| Formula | Symmetry | Case | Method | Remark | Result | measured |
|---|---|---|---|---|---|---|
| Nb2CP MAX phase | - | - | PBEsol | - | density 7.127 g/cm3; average nearest-neighbour interatomic distance 2.297 angstrom; lattice parameter a 3.266 angstrom; unit-cell parameter c 11.54 angstrom; ⟨d_NN⟩ (P site, 6-fold coordination) 2.563 angstrom | density = 7.09 g/cm³ (theoretical density from lattice parameters), a = 3.28, c = 11.5 Å (powder) |
| monoclinic V2Co2MgO8 | C2/m | - | the filling of voids (a learned potential's choice of filling) | - | incorporated Li content x (atoms/f.u.) 1 | - |
| h-BN | P63/mmc | (0001) surface | HSE06, with the vacuum from r²SCAN+rVV10 | - | surface HSE06 ionisation potential (IP) 6.59 eV; depth of the HSE06 conduction band edge below the vacuum level at the most stable surface 1.03 eV | BN (cubic, F-43m): surface electron affinity = -0.3 eV |
| orthorhombic Cd3Ni4Mg13Sm4 | Cmmm | - | r2SCAN | - | E_form -0.2 eV/atom | - |
| BiSn2Se3Br | P4/mmm | - | r²SCAN+rVV10 | - | volume per atom 29 Å³/atom | - |
| rhombohedral InSCl | R-3m | - | r2SCAN | or more | hole effective mass in the heaviest direction 50 mₑ | - |
| trigonal MgB2F8 | P-3m1 | - | vdW-DF-cx | - | theoretical isolated monolayer bandgap 7.98 eV | - |
| cubic ZrN | - | -3% (001) biaxial strain, out-of-plane dimension fixed | PBE | - | in-plane ρλ product 6.288 10⁻¹⁶ Ω m²; out-of-plane (c-axis) ρλ product 6.641 10⁻¹⁶ Ω m²; energy relative to the unstrained structure 49.44 meV/atom; average in-plane normal stress (+ tensile, − compressive) -23.42 GPa | - |
| rhombohedral NaOCN | R3m | - | the Bethe-Salpeter equation (on r²SCAN's bands) | - | E_b^BSE (lowest singlet exciton) 2.388 eV; energy separation from S_1 to the first bright excitonic state 390 meV; total oscillator strength density of the lowest-lying bright exciton 0.42 per nm³; exciton singlet–triplet splitting 1043.9 meV | - |
| orthorhombic BiNd3O4Cl4 | Pmm2 | - | HSE06 | 4f levels left out | theoretical band gap E_g 4.9 eV | - |
| trigonal BiAgS2 | P-31m | - | r²SCAN+D4 | - | E_form -0.3 eV/atom | BiAgS2 (phase not stated): formation enthalpy = -118.6 kJ/mol, or -0.3073 eV/atom (298 K, EMF) |
| La2Lu4O9 | C2/m | - | HSE06 | - | theoretical band gap E_g 5.2 eV | - |
| Na2LiF3 | Immm | - | PET-MAD-S 1.6+D3(BJ) (machine-learned potential) | - | bulk modulus B_0 60 GPa | - |
| monoclinic Hg2Sr2SeS3 | Pm | - | HSE06 | - | theoretical band gap E_g 3.0 eV | - |
| tetragonal Sn2PbBaSe6 | P4/mmm | - | LAK | doubtful | electronic DOS in a window of about ±0.2 eV centered on the Fermi energy 0.345 states/eV per atom | - |
| trigonal HfSiC2 | P3m1 | +1.6% isotropic strain within the (0001) plane | PBE | - | CBM effective mass 0.32 mₑ | - |
| triclinic Cr2SrBa2O8 | P1 | - | r²SCAN+U | - | E_form -2.7 eV/atom | - |
| VFeBi | F-43m | - | PET-OMat-S (machine-learned potential) | - | lowest zone-centre optic mode frequency (negative when imaginary) 180.7 cm^-1 | - |
| rhombohedral SnRbF3 | R3c | - | r2SCAN | - | r2SCAN-calculated ε_inf 2.47 | - |
| tetragonal RuMn2P2 | P-4m2 | - | r2SCAN | - | E_form -0.5 eV/atom | - |
| trigonal EuCaSi4 | P-3m1 | - | r2SCAN | - | density 3.94 g/cm3; energy above the convex hull of competing phases 43 meV/atom; cohesive energy of the solid 4.28 eV/atom; Fermi-level density of states 0.27 per eV per atom | - |
| orthorhombic CoZr3 | Cmcm | - | r2SCAN | - | bulk modulus B_0 100 GPa | - |
| Pd6Pt9P2 | R-3 | no spin | r2SCAN | - | E_form -0.2 eV/atom | - |
| Ca2MgN | R-3m | - | LDA | - | E_form -0.7 eV/atom | - |